DFT results

crystal & space group & system & theory & magnetization M [μB per atom] & experimental value \\
\hline
Fr2CuMoCl6 & Fm-3m & - & r2SCAN+U+rVV10 & 0.0 & - \\
D88 pentatitanium trisilicide & - & - & AM05 & 0.0 & - \\
CrB-type manganese monoboride & - & +3% biaxial strain in the (001) plane & HISS & 1.4 & unstrained MnB (Cmcm): saturation moment per atom = 0.77 μB (10 K, vibrating-sample magnetometry) \\
BaMn2Ge2 & I4/mmm & spins alternating (100) planes & PBEsol+SOC & 0.0 & - \\
langasite-type strontium tantalum gallium silicate & - & - & r²SCAN & 0.0 & - \\
HgMn4Te4 & I4/mmm & - & r2SCAN+rVV10 & 0.0 & - \\
MnGa2Se4 & I-4 & -3.6% biaxial strain in the (001) plane & PBEsol+SOC & 0.7 & - \\
LaCo2Ga & R-3m & - & r²SCAN & 0.0 & - \\
Cu5(NH3)4(CN)6 & P21/c & - & r2SCAN+rVV10 & 0.0 & - \\
CrPa2O7 & R-3m & - & r²SCAN & 0.2 & - \\
Cs2SrCo3F12 & C2/m & - & r2SCAN+U & 0.2 & - \\
Tl3InTe4 & I-42m & - & r2SCAN+rVV10 & 0.0 & - \\
Cs4Rb2O & P21/m & - & r²SCAN & 0.0 & - \\
Zr4C3N & R-3m & - & GGA-PBEsol & 0.0 & - \\
Mn3Co6Ge2P & Cmcm & - & r²SCAN & 1.3 & - \\
tricesium arsenide & P63cm & - & r2SCAN+rVV10 & 0.0 & - \\
K2TlNiF6 & R-3 & - & r2SCAN+U & 0.0 & - \\
FeRuRh2 & I4/mmm & - & r²SCAN & 0.0 & - \\
UHfZr2C4 & R3m & - & r²SCAN & 0.0 & - \\
Y2MnNi3As4 & P-4m2 & - & r²SCAN & 0.0 & - \\
Ni2O(PO4) & I41/amd & - & r²SCAN & 0.0 & - \\
GdHAt2 & P63/mmc & - & r2SCAN+rVV10 & 0.0 & - \\
LaTaCuSi & P-1 & - & r²SCAN & 0.0 & - \\
CaPtIrO6 & P-31c & - & r²SCAN & 0.0 & - \\